Simulation summary

According to r²SCAN, ZnBe4Se5 [#160] has a density of 4.51 g/cm³, an energy above competing phases of 28 meV/atom and a cohesive energy of 3.82 eV/atom.

At the r²SCAN level, LiBa2AgTe4 [#115] shows a width of the clear window above the lowest plasmon of 0.42 eV, a width of the hyperbolic range of photon energy of 1.53 eV, a chroma C* of 15, a lightness L* of 44, a redness a* of 7 and a yellowness b* of -14.

According to PBEsol+SOC, rutile-type RhO2 (-3% equibiaxial strain in (110)) has a density of states within about 0.2 eV of the Fermi level of 0.556 states/eV per atom.

At the r²SCAN level, OsSn4As4 [#1] shows a density of 7.33 g/cm³ and a cohesive energy of 3.71 eV/atom.

In the lab, ErSb (Fm-3m) shows a volume of 28.46 Å³/atom (diffraction). According to r2SCAN+rVV10, NaCl-type ErSb has a volume of 28.5 Å³/atom.

At the an estimate of Eu²⁺'s light (r2SCAN+U ΔSCF and a learned potential's force constants, scaled to measurement) level, KNaSiF6 [#216] (site: K) shows an estimated energy of Eu²⁺'s 5d-4f emission of 3.81 eV.

At the vdW-DF-cx level, K2InBr3 [#139] shows a density of 3.38 g/cm³ and an energy above competing phases of 17 meV/atom.

In the lab, unstrained TiO2 (anatase, I41/amd) shows a hole mass of 0.8 m_e (298 K). According to GFN1-xTB (tight binding), anatase TiO2 (+1% equibiaxial strain in (001)) (remark: doubtful) has a hole mass (harmonic mean over directions) of 1.281 m_e.

In experiments on FeSbO4 (rutile, P42/mnm), the density is 6 g/cm³ (powder). At the r²SCAN level, FeSbO4 [Cmmm] shows a density of 6.03 g/cm³ and a cohesive energy of 4.70 eV/atom.

At the r²SCAN level, Cs2PbI2Cl2 [I4/mmm] shows a density of 4.25 g/cm³, an energy above competing phases of -14 meV/atom and a cohesive energy of 2.99 eV/atom.

At the r²SCAN level, La2PtP2 [#194] shows a density of 7.45 g/cm³, an energy above competing phases of 7 meV/atom, a cohesive energy of 5.72 eV/atom and a states at Fermi level of 0.23 per eV per atom.

According to r2SCAN+U, BaLaCoO4 [I4mm] has a theoretical band gap of 0.00 eV.

Experiment gives YB2 (P6/mmm) a resistivity of 39 μΩ cm (AlB2 type, single crystal, in the basal plane) and a resistivity of 39 μΩ cm (298 K). At the PBEsol level, AlB2-type YB2 [P6/mmm] shows a resistivity from phonons at 300 K (in the basal plane) of 12.15 μΩ cm, a resistivity from phonons at 300 K (along c) of 14.91 μΩ cm, an electron-phonon coupling constant λ of 0.380 and an electrons' mean free path at 300 K of 10.03 nm.

At the PBEsol level, Ti2InC MAX phase (2.5 GPa) shows a change in volume of -1.705 %.

According to HSE06, RbIn2BrCl2 [Immm] has a theoretical least direct gap of 3.02 eV.

According to r²SCAN, La4NpN5 [#139] (remark: the magnetic order is undecided) has a net magnetic moment of 0.31 μB/atom.

According to r2SCAN+rVV10, CsSn2IBr4 [I4/mcm] has a holes' distance to the next band at their edge of 0.20 eV, an electrons' least distance to the next band, among the states near their edge of 0.96 eV and a holes' least distance to the next band, among the states near their edge of 0.00 eV.

At the r2SCAN+rVV10 level, La3ScSb3 [#139] (remark: the magnetic order is undecided) shows a net magnetic moment of 0.00 μB/atom.

At the PBEsol level, CaAl2C2 [P-3m1] shows a theoretical smallest direct gap of 1.844 eV.

When InP (F-43m) is measured, the highest zone-centre phonon is 306.9 cm⁻¹ (zinc blende (B3), confocal micro-Raman). According to PBEsol, zinc-blende InP [F-43m] (remark: without LO-TO splitting) has a highest zone-center phonon frequency of 296 cm-1.

According to r²SCAN, SrB2S4 [#161] has a formation energy of -1.08 eV/atom.

According to WC, Cs2AgSbCl6 double perovskite [Fm-3m] (+3.6% biaxial strain in the (111) plane, other dimensions held) has a theoretical smallest direct gap of 2.198 eV.

According to PBEsol, AlBPSb [#156] (+0.8% uniaxial strain parallel to [0001]) has a lattice constant a of 3.744 Å, a lattice constant c of 6.385 Å, a density of 4.081 g/cm³, a mean distance to the nearest neighbour of 2.158 Å, a shortest distance from B to its first shell of neighbours of 1.994 Å and a longest distance from B to its first shell of neighbours of 1.994 Å.

At the HSE06 level, Rb4Ta3SbO12 [R3m] shows a net magnetic moment of 0.00 μB/atom.